First-principles data

Task: estimate the HSE06 hybrid DFT result for Ba2GaTiSe5 [Cmc21].
Answer: calculated least direct gap 1.85 eV

Q: What does r2SCANh give for Ba2VO4 [P21/c]?
A: The calculated least direct gap is 1.84 eV, the density is 5.37 g/cm³ and the energy above competing phases is -15 meV/atom.

Q: What does r2SCAN+rVV10 give for Ge4Se9 [Pca21]?
A: The calculated least direct gap is 1.68 eV.

Q: What does HSE06 hybrid DFT give for Mg3FeO4 [Fmmm]?
A: The calculated least direct gap is 3.33 eV.

Task: estimate the HSE06 hybrid DFT result for Cs4PbCl6 [R-3c].
Answer: calculated least direct gap 5.20 eV
In experiments on it, the optical gap is 4.32 eV (polycrystal, optical absorption).

Task: estimate the HSE06 hybrid DFT result for BaTaNbS6 [P3].
Answer: calculated least direct gap 2.01 eV, calculated band gap with spin-orbit coupling 1.73 eV and calculated least direct gap with spin-orbit coupling 1.94 eV

Q: What does HSE06 hybrid DFT give for CeCdAsO [P4/nmm]?
A: The calculated least direct gap is 1.82 eV.

Task: estimate the HSE06 hybrid DFT result for Sr5Ga2As6 [Pbam].
Answer: calculated least direct gap 0.55 eV, calculated band gap with spin-orbit coupling 0.53 eV and calculated least direct gap with spin-orbit coupling 0.53 eV

Task: estimate the HSE06 hybrid DFT result for AlSiTe3 [P-31m].
Answer: calculated least direct gap 1.87 eV, calculated band gap with spin-orbit coupling 1.46 eV and calculated least direct gap with spin-orbit coupling 1.64 eV

Task: estimate the HSE06 hybrid DFT result for YRuBO5 [P-1].
Answer: calculated least direct gap 1.44 eV

Task: estimate the HSE06+D3 result for BaMgTe2 [I-42d].
Answer: calculated least direct gap 2.08 eV, calculated band gap with spin-orbit coupling 1.99 eV, density 5.05 g/cm³ and energy above competing phases 128 meV/atom

Q: What does HSE06 hybrid DFT give for yttrium(III) phosphate [P21/c]?
A: The calculated least direct gap is 7.68 eV.
Experiment gives YPO4 (I41/amd) an optical gap of 8.55 eV (powder, 7 K, exciton peak in VUV luminescence excitation spectrum).

Q: What does r2SCAN+U give for FeTi(PO4)2 [P21/m]?
A: The calculated least direct gap is 1.55 eV.

Task: estimate the HSE06 hybrid DFT result for Cs3TbBi2Te6 [C2/m] (remark: 4f levels left out).
Answer: calculated least direct gap 2.33 eV

Task: estimate the r2SCAN+rVV10 result for C14H12N2O4 [P-1].
Answer: calculated least direct gap 2.92 eV

Task: estimate the HSE06 hybrid DFT result for C6H13O3P [P21/m].
Answer: calculated least direct gap 7.59 eV and calculated band gap with spin-orbit coupling 7.40 eV